Simulation summary

crystal, symmetry, system, method, remark, result, experimental value
VO2, "Cc, no. 9", -, r²SCAN+U shifted to the HSE06 gap, -, long-wavelength index of refraction 2.51; high-frequency dielectric constant 6.31; 589 nm refractive index 3.06; Δn (long-wavelength limit) 0.350; optical birefringence at 589 nm 0.922; optical absorption edge at 1 μm⁻¹ (direct transitions only) 2.12 eV, "VO2 (P21/c): refractive index 2.59, electronic permittivity 12 (295 K, infrared micro-transmission)"
KTaB2O6, "Pna2_1, no. 33", -, r2SCAN, -, ΔEf -2.77 eV atom⁻¹, -
CuC, Cmce, -, r²SCAN+rVV10, -, ΔEf 0.82 eV atom⁻¹, -
AuBi2, P-3m1, -, r²SCAN+rVV10, -, ρ × λ (worst axis) 12.8 ×10⁻¹⁶ Ω m², -
V4Si4O13, "P-1, no. 2", -, r²SCAN+U, -, electron effective mass along the a axis 26 mₑ; electron effective mass me* (12° off the b-axis) 40 mₑ, -
orthorhombic GeS, "Pnma, no. 62", -, rev-vdW-DF2, -, ΔEf -0.40 eV atom⁻¹, formation enthalpy -69 kJ/mol (298 K)
Na2ZnGeO4, Pc, at 300 K, r2SCAN, -, lattice heat conductivity 6.5 W/(m·K); isotopically pure κph 6.5 W/(m·K); lattice thermal conductivity of a polycrystal with 100 nm grains 4.2 W/(m·K); phonon thermal diffusivity Dph 2.6 mm²/s; volumetric heat capacity at constant volume 2.46 MJ/(m³ K); anharmonic phonon linewidth as a percentage of phonon frequency (weighted by heat capacity) 2.2, -
TaW8, "I4/mmm, no. 139", -, r2SCAN, -, DOS at EF with SOC 0.34 per eV per atom; spin-orbit-corrected cohesive energy E_coh 7.64 eV atom⁻¹, -
CuP2O6, "C2/c, no. 15", -, r²SCAN+U, -, energy above the ground-state hull 10 meV atom⁻¹; density ρ 3.61 g cm⁻³, -
LaMn6Ge6, "Amm2, no. 38", -, r2SCAN, -, minimum Ge–Ge interatomic distance 2.44 angstrom; Mn–Ge nearest-neighbor distance 2.56 angstrom; La–Ge nearest-neighbor distance 2.88 angstrom, -
Sr4CoHfO8, Cmmm, "(010) surface, ending in O over O and 2 Sr", r²SCAN+U, -, directionally averaged tensile surface stress 1.4 N/m, -
cubic Y2O3, "Ia-3, no. 206", defect pair of substitutional N on the O site and substitutional Hf on the Y site, PBE0, -, complex binding energy (positive = bound) for Hf_{Y}^{+} + N_{O}^{2+} → (Hf_{Y}-N_{O})^{3+} -0.37 eV; complex binding energy (positive = bound) for Hf_{Y}^{+} + N_{O}^{0} → (Hf_{Y}-N_{O})^{+} 0.32 eV; complex binding energy (positive = bound) for Hf_{Y}^{+} + N_{O}^{-} → (Hf_{Y}-N_{O})^{0} 0.71 eV; complex binding energy (positive = bound) for Hf_{Y}^{0} + N_{O}^{-} → (Hf_{Y}-N_{O})^{-} 0.46 eV, -
TaNiCo4, "F-43m, no. 216", -, optB88-vdW, -, ΔEf -0.11 eV atom⁻¹, -
Mg3Ta2O8, "C2/c, no. 15", -, r2SCAN, -, high-frequency dielectric constant 3.46; ionic dielectric constant 7.75; optical refractive index 1.86; linear birefringence 0.094; reflectance R (hν < Eg) 0.091; electronic dipole polarizability 17.2 Å³ per formula unit, -
Ca2Ge3O8, C2/m, "Ca vacancy, in the growth that favours it most", r²SCAN with HSE06 band edges, further charges may be stable, "defect formation energy ΔHD,q (q = +1, EF = EV) 3.50 eV; defect formation energy ΔHD,q (q = 0, EF = EV) 5.50 eV; defect formation energy ΔHD,q (q = -1, EF = EV) 5.79 eV; defect formation energy ΔHD,q (q = -2, EF = EV) 7.86 eV", -
AlAsO3, R-3, -, r2SCAN, -, r²SCAN bandgap excluding SOC 4.29 eV, -
TiCuB, Cmcm, -0.75% biaxial strain in the (001) plane, N12, -, volume per atom 10.6 Å^3/atom, -
SrNiPd2In4, "R-3m, no. 166", -, r2SCAN, -, Vzz at the Sr nucleus 1.16 ×10²¹ V/m²; ηQ(Sr) 0.00; magnitude of e²qQ/h at the Sr site 8.59 MHz; max. NQR freq. (Sr) 1.43 MHz; Vzz at the Pd nucleus 0.21 ×10²¹ V/m²; ηQ(Pd) 0.00, -
Rb3YI6, "R-3, no. 148", -, HSE03, -, volume per atom 52.4 Å^3/atom, -
Cs2NaCdF6, "Fm-3m, no. 225", under biaxial strain of +3.6% in the (001) plane, HSE06, without LO-TO splitting, highest optical phonon frequency at Γ 463 cm-1, -
MgCd3Se4, "P-43m, no. 215", hole carriers, r²SCAN with spin–orbit coupling, -, "S (900 K, doping 1e+18 cm⁻³) 711 μV/K; S (900 K, doping 1e+19 cm⁻³) 513 μV/K; S (900 K, doping 1e+20 cm⁻³) 319 μV/K; S (900 K, doping 1e+21 cm⁻³) 153 μV/K", -
monoclinic GaTe, "C2/m, no. 12", "substitutional I on the Te site, Wyckoff 4i, x = 0.04, y = 0, z = 0.33, growth conditions giving the defect its lowest formation energy", r²SCAN+rVV10 with HSE06 band edges, -, defect formation energy at mid-gap 1.10 eV, -
(10-10) UNiGa surface, "P-62m, no. 189", "outermost layer UNiGa, subsurface Ga and, on the other side, outermost layer Ga, subsurface Ni", r2SCAN, -, average surface formation energy 1.57 J m-2; isotropic part of the mean tensile surface stress 0.9 N/m, -
CuMg2Se3, "P6_3/mcm, no. 193", -, r2SCAN, -, bulk elastic modulus 62 GPa, -
Li3NiIn2O6, "C2/m, no. 12", -, r²SCAN+U shifted to the HSE06 gap, -, calculated offset of the absorption onset above the band gap 0.24 eV; optical absorption edge at 10 μm⁻¹ (direct transitions only) 3.18 eV; α_direct at λ = 589 nm 0.00 per μm; ideal solar conversion efficiency of a 0.5 micron thick PV cell without phonon-assisted absorption 9.9 %, -
C4H14Na2O9S4, "Pc, no. 7", -, r²SCAN+rVV10 shifted to the HSE06 gap, -, long-wavelength index of refraction 1.63; high-frequency dielectric constant 2.65; 589 nm refractive index 1.64; Δn (long-wavelength limit) 0.062; optical birefringence at 589 nm 0.068; Abbe coefficient 52, -
Rb2HgZnF6, Fm-3m, -, PET-MAD-S 1.6 (machine-learned potential), -, lowest zone-centre optic mode frequency (negative when imaginary) 49.62 cm-1, -
(10-13) Sc2Hf3N4 surface, "P-3m1, no. 164", "outermost layer HfN, subsurface ScN", r2SCAN, -, directionally averaged tensile surface stress 2.6 N/m, -
Al4TiGeO10, Amm2, -, r2SCAN, -, lowest zone-centre optic mode frequency (negative when imaginary) 164.6 cm-1, -
FeTa2O6, P42/mnm, -, r²SCAN+U and HSE06, -, high-frequency dielectric constant 4.86; ionic dielectric constant 27.3; optical refractive index 2.21; linear birefringence 0.096; reflectance R (hν < Eg) 0.141; electronic dipole polarizability 14.1 Å³ per formula unit, "refractive index 2.27 (tapiolite, at 671 nm)"
KMgAlH6, "P312, no. 149", -, r2SCAN, -, magnitude of e²qQ/h at the Mg site 2.55 MHz; max. NQR freq. (Mg) 0.764 MHz; Vzz at the Al nucleus 0.131 ×10²¹ V/m²; ηQ(Al) 0.00; magnitude of e²qQ/h at the Al site 0.465 MHz; max. NQR freq. (Al) 0.140 MHz, -
CdNiPt2O6, Cmmm, -, r²SCAN+U, -, volume per atom 11.2 Å^3/atom, -